DFT results

crystal; space group; case; theory; phonon-limited resistivity at 300 K [μΩ cm]; measured
trigonal Pt₂Ga₃; P3̄m1, #164; (0001) biaxial strain, ε = +1.5%; GGA-PBEsol; 17.1; -
tetragonal W₃Mo; P4₂/mmc, #131; -; GGA-PBEsol; 15.1; -
Li2Ag3; R-3m; -; r²SCAN; 5.2; -
Mo; -; under 2.5 GPa pressure; r²SCAN; 5.2; Mo (Im-3m) at ambient pressure: resistivity = 5 μΩ cm
tetragonal ZrNi₂Pt; I4/mmm, #139; -; GGA-PBEsol; 18.7; -
trigonal Nb₂TiC₃; P3̄m1, #164; lattice fixed to that of Hf₂TiC₃; GGA-PBEsol; 28.2; -
KLiBi2; P4/mmm; -; GGA-PBEsol; 28.4; -
cubic NbRe; Pm3̄m, #221; -; GGA-PBEsol; 4.0; -
kotulskite (PdTe); -; -; GGA-PBEsol; 21.7; resistivity = 61.7 μΩ cm (NiAs-type hexagonal, single crystal, 300 K, four-probe resistivity)
D022 TiAl₃; I4/mmm, #139; -; GGA-PBEsol; 9.9; TiAl3 (I4/mmm): resistivity = 20 μΩ cm (film, approximate value)
Ta2NbCN2; Amm2; -; r²SCAN; 24.5; -
cubic NbZn₂; Fd3̄m, #227; lattice fixed to that of ZrZn₂; GGA-PBEsol; 34.9; -
ε-TiH2; I4/mmm; -; r²SCAN; 22.6; TiH2 (Fm-3m): resistivity = 71 μΩ cm (polycrystal, 298 K, AC impedance at 10 Hz)
hexagonal LaCu₂; P6/mmm, #191; under 2.5 GPa pressure; r²SCAN; 19.1; -
L12 ScAl₃; Pm3̄m, #221; -; r²SCAN; 6.3; -
AuCu3-type LuPt₃; -; -; GGA-PBEsol; 14.2; -
cubic Rb; Im3̄m, #229; (111) biaxial strain, ε = +1.6%; GGA-PBEsol; 15.6; unstrained Rb (Im-3m): resistivity = 12.5 μΩ cm (DC)
Pd; -; uniaxially strained by +1.2% along [001]; r²SCAN; 9.7; unstrained Pd (Fm-3m): resistivity = 10.8 μΩ cm (293 K)
cubic TaC; -; (001) biaxial strain, ε = +1.6%; GGA-PBEsol; 18.0; unstrained TaC (Fm-3m): resistivity = 25 μΩ cm (295 K, handbook value)
cubic CuPd; Pm3̄m, #221; lattice fixed to that of BePd; GGA-PBEsol; 2.7; -
rhombohedral Li₃Pd₂; R3̄m, #166; -; r²SCAN; 9.2; -
rock-salt LaS; Fm-3m; at 2 GPa; GGA-PBEsol; 13.3; LaS (NaCl type, Fm-3m) at ambient pressure: resistivity = 30 μΩ cm
hcp Y; P63/mmc; +0.5% biaxial strain in the (0001) plane; GGA-PBEsol; 48.7; unstrained Y (P63/mmc): resistivity = 57 μΩ cm (298 K)
AgIn; P-6m2; -; r²SCAN; 13.3; -